Computed values

r2SCAN+rVV10 predicts that orthorhombic Au<sub>4</sub>BrCl<sub>3</sub> in Cmm2 has a formation energy from the elements of -0.25 eV/atom.
WC gives monoclinic SnHgSe<sub>2</sub> in Cm (remark: doubtful: it includes the strain energy of another functional's geometry) a formation energy from the elements of -0.18 eV/atom.
r²SCAN predicts that tetragonal CrPd<sub>6</sub>Ag in P4/mmm has a formation energy from the elements of -0.10 eV/atom.
AM05 predicts that tetragonal TaIr<sub>3</sub> in I4/mmm (remark: doubtful: it includes the strain energy of another functional's geometry) has a formation energy from the elements of -0.61 eV/atom.
PBEsol+D3(BJ) predicts that orthorhombic Ca<sub>2</sub>PN<sub>3</sub> in Cmc2<sub>1</sub> (remark: doubtful: it includes the strain energy of another functional's geometry) has a formation energy from the elements of -1.24 eV/atom.
r2SCAN+U predicts that monoclinic SnWF<sub>6</sub> in C2/c has a formation energy from the elements of -2.59 eV/atom.
HSE06 gives tetragonal V<sub>2</sub>O<sub>5</sub> in P4/nmm a formation energy from the elements of -2.32 eV/atom. When V2O5 (Pmmn) is measured, the formation enthalpy is -1551 kJ/mol (powder, 298 K, standard enthalpy quoted from the CRC Handbook).
HSE06 gives HgGa4P4Se in R3m a formation energy from the elements of -0.45 eV/atom.
LDA gives tetragonal CsRbK<sub>2</sub>OI<sub>2</sub> in I4mm a formation energy from the elements of -1.62 eV/atom.
r²SCAN gives tetragonal AgMg<sub>8</sub>Cd<sub>7</sub>Te<sub>16</sub> in P-4 a formation energy from the elements of -0.76 eV/atom.
r2SCAN+rVV10 predicts that orthorhombic Ba<sub>4</sub>AsTe<sub>2</sub>Br in Cmmm has a formation energy from the elements of -1.99 eV/atom.
PBEsol gives NaBi2 in Immm a formation energy from the elements of -0.11 eV/atom.
r²SCAN predicts that tetragonal Y<sub>2</sub>MnPd<sub>3</sub>Si<sub>4</sub> in P-4m2 has a formation energy from the elements of -0.90 eV/atom.
r²SCAN predicts that hexagonal LaTlSSe in P-6m2 has a formation energy from the elements of -1.71 eV/atom.
r²SCAN gives vacancy-ordered double perovskite Rb<sub>2</sub>SnBr<sub>6</sub> a formation energy from the elements of -1.40 eV/atom.
MS-PBEl predicts that hexagonal Sc<sub>2</sub>TaZn<sub>6</sub> in P6/mmm (remark: doubtful: it includes the strain energy of another functional's geometry) has a formation energy from the elements of -0.24 eV/atom.
SG4 gives Na4Br3I in Pm-3m a formation energy from the elements of -1.50 eV/atom.
r²SCAN gives cubic Zr<sub>6</sub>ZnIn in Pm-3 a formation energy from the elements of -0.20 eV/atom.
AM05 gives orthorhombic Sc<sub>3</sub>SeS<sub>2</sub> in Immm a formation energy from the elements of -1.79 eV/atom.
LDA predicts that tetragonal Ca<sub>3</sub>Ga<sub>2</sub>O<sub>6</sub> in I4/mmm (remark: doubtful: it includes the strain energy of another functional's geometry) has a formation energy from the elements of -2.79 eV/atom.
r²SCAN predicts that Ti2MnFe3 in R-3m has a formation energy from the elements of -0.20 eV/atom.
r²SCAN predicts that tetragonal Ba<sub>4</sub>HfNb<sub>9</sub>O<sub>18</sub> in P4/mmm has a formation energy from the elements of -2.90 eV/atom.
r2SCAN+rVV10 predicts that cubic Th<sub>3</sub>N<sub>4</sub> in I-43d has a formation energy from the elements of -1.80 eV/atom. When Th3N4 (R-3m) is measured, the formation enthalpy is -310 kcal/mol (298 K).
HSE06 predicts that tetragonal LiLa<sub>2</sub>AuO<sub>2</sub>Te<sub>2</sub> in P-4m2 (remark: doubtful: it includes the strain energy of another functional's geometry) has a formation energy from the elements of -2.24 eV/atom.